Al4Cr2Hf in I4/mmm | DFT-r2SCAN | wavelength of the reflectance dip 520 nm | dip reflectance 45 %
Ga2InMg5 in Imm2 | DFT-r2SCAN | elastic tensor component C44 20.8 GPa | elastic tensor component C55 30.2 GPa | elastic tensor component C66 19.2 GPa
Al2Hf2Si2C5 in R3m | DFT-HSE06 | density of states N(E) averaged over approximately EF ± 0.4 eV 0.113 states/eV per atom
SnPbTe2(10-14) surface in R-3m | r2SCAN+rVV10 | valence band maximum below the vacuum level 4.44 eV
RhTe2S6 in C2/m | r2SCAN+rVV10 | N(EF) including spin-orbit coupling 0.16 per eV per atom
CoLaGe3 in I4mm, (001) in-plane biaxial strain of -1% | DFT-r2SCAN | a-axis lattice constant 4.295 Å | unit cell dimension c 9.912 Å | calculated density 7.551 g cm⁻³ | avg. NN distance rNN 2.475 Å | min. Co–1NN distance 2.293 Å | first-shell Co bond distance (max.) 2.341 Å [measured: unstrained CoLaGe3 (tetragonal BaNiSn3 type, I4mm): a = 4.351, c = 9.872 Å (300 K, powder X-ray diffraction)]
amorphous HfAl2O5, interstitial N, mean over sites | DFT-HSE06 (remark: this method missed its lab check; a learned potential made the glass) | vertical trap level above the valence band edge for q = -3 → -2 1.31 eV | -3 → -2 charge transition level below the conduction band bottom, atoms fixed in the relaxed structure of charge state -3 4.42 eV
HfNiBi2O6 in P21/c | r2SCAN+U+rVV10 | ΔHf -2.08 eV/atom
Ga3V2 in P4/m | DFT-r2SCAN | B0 123 GPa
melt-quenched amorphous In–Ga–Zn–O (14.3 at.% In, 14.3 at.% Ga, 14.3 at.% Zn and 57.1 at.% O), Hf atom occupying an In site, averaged over sites, EF = E_VBM, μ_Hf from hcp Hf and μ_In from tetragonal In | DFT-r2SCAN (remark: the same calculation in HSE06 failed its lab check; a learned potential made the glass) | formation energy of the defect with charge +1 -6.89 eV
Ni3WMo2P3 in Amm2 | DFT (LDA) (remark: doubtful: it includes the strain energy of another functional's geometry) | excess enthalpy over a mechanical mixture of P-62m WNiP and P-62m MoNiP -2.139 meV atom⁻¹
Cu5Ge in R32 | DFT-r2SCAN | imaginary part of the dielectric constant due to interband transitions at 3 eV 8.2 | imaginary part of the dielectric constant due to interband transitions at 5 eV 7.3